Computed values

crystal; symmetry; system; theory; remark; cell volume per atom [Å^3/atom]; measured
triclinic C8H10F2N6O3; P-1, #2; -; r2SCAN+rVV10; -; 9; -
orthorhombic YTlSiS4; P2_12_12_1, #19; -; r2SCAN+rVV10; -; 24; -
orthorhombic carborundum (SiC); I2_12_12_1, #24; biaxial ε_∥ = -1%, (001) plane; Tersoff (force field); doubtful: it relaxed to a cell whose proportions differ from the given one's by over 8%; 11; unstrained SiC (R3m): volume = 10.35 Å³/atom (diffraction)
orthorhombic Mn2MoC; Pnma, #62; -; r2SCAN; -; 11; -